Calculated properties

| formula | symmetry | method | result | observed |
|---|---|---|---|---|
| CrF2 | P21/c | HSE06+D3 | max. atomic moment 3.12 μB; saturation magnetic polarisation Js 0.00 T; min(E_non-FM) − EFM -5 meV per magnetic atom | ordered moment 3.6 μB (for Cr, give or take 0.2, at 1.9 K, by neutron diffraction, on a powder) |
| K4PbMnTe4 | I-4 | PBE | max. atomic moment 4.25 μB; saturation magnetic polarisation Js 0.00 T; min(E_non-FM) − EFM -13 meV per magnetic atom | - |
| Li3Mn2NiP3 | P4/nmm | r²SCAN | max. atomic moment 3.51 μB; saturation magnetic polarisation Js 0.00 T; absolute DOS spin polarization at EF 0.0 %; min(E_non-FM) − EFM -413 meV per magnetic atom | - |
| Eu2H2S | P-3m1 | r²SCAN | max. atomic moment 6.58 μB; saturation magnetic polarisation Js 1.72 T; absolute DOS spin polarization at EF 100 %; min(E_non-FM) − EFM 26 meV per magnetic atom | - |
| KPdBr4F | P4/mcc | r2SCAN+rVV10 | max. atomic moment 0.09 μB; saturation magnetic polarisation Js 0.03 T; absolute DOS spin polarization at EF 73 %; min(E_non-FM) − EFM 3 meV per magnetic atom | - |
| Mn2(SO4)3 | R-3 | r²SCAN | max. atomic moment 4.11 μB; saturation magnetic polarisation Js 0.00 T; min(E_non-FM) − EFM -12.1 meV per magnetic atom | - |
| KFe2Se2 | C2/m | r2SCAN+rVV10 | max. atomic moment 3.02 μB; saturation magnetic polarisation Js 0.00 T; absolute DOS spin polarization at EF 0.0 % | - |
| GdLu2AlC | P4/mmm | r²SCAN | max. atomic moment 6.96 μB; saturation magnetic polarisation Js 0.00 T; absolute DOS spin polarization at EF 0.0 %; min(E_non-FM) − EFM -10 meV per magnetic atom | - |
| Ti3Sn | Pm-3n | PBE | max. atomic moment 0.13 μB; saturation magnetic polarisation Js 0.09 T; absolute DOS spin polarization at EF 6 %; min(E_non-FM) − EFM 0.8 meV per magnetic atom | - |
| Gd2Co6Ni11 | R-3m | PBE | max. atomic moment 7.05 μB; saturation magnetic polarisation Js 0.01 T; absolute DOS spin polarization at EF 60 %; min(E_non-FM) − EFM -8 meV per magnetic atom | - |
| Ba2Fe6O11 | R3 | r2SCAN+U | max. atomic moment 3.96 μB; saturation magnetic polarisation Js 0.00 T; min(E_non-FM) − EFM -301 meV per magnetic atom | - |
| MnNi2Cu | P4/mmm | r²SCAN | max. atomic moment 3.64 μB; saturation magnetic polarisation Js 1.22 T; absolute DOS spin polarization at EF 53 %; min(E_non-FM) − EFM 50 meV per magnetic atom | - |
| K3ReH6 | Fm-3m | r2SCAN+rVV10 | max. atomic moment 0.68 μB; saturation magnetic polarisation Js 0.00 T; min(E_non-FM) − EFM -126 meV per magnetic atom | - |
| EuB3O6 | R3 | r²SCAN | max. atomic moment 6.10 μB; saturation magnetic polarisation Js 0.84 T; min(E_non-FM) − EFM 4 meV per magnetic atom | - |
| Y3ThZn4 | Im-3m | r²SCAN | max. atomic moment 0.17 μB; saturation magnetic polarisation Js 0.00 T; absolute DOS spin polarization at EF 0.0 %; min(E_non-FM) − EFM -16.2 meV per magnetic atom | - |
| NaTl2CuCl5 | C2/c | r²SCAN | max. atomic moment 0.55 μB; saturation magnetic polarisation Js 0.05 T; min(E_non-FM) − EFM 1 meV per magnetic atom | - |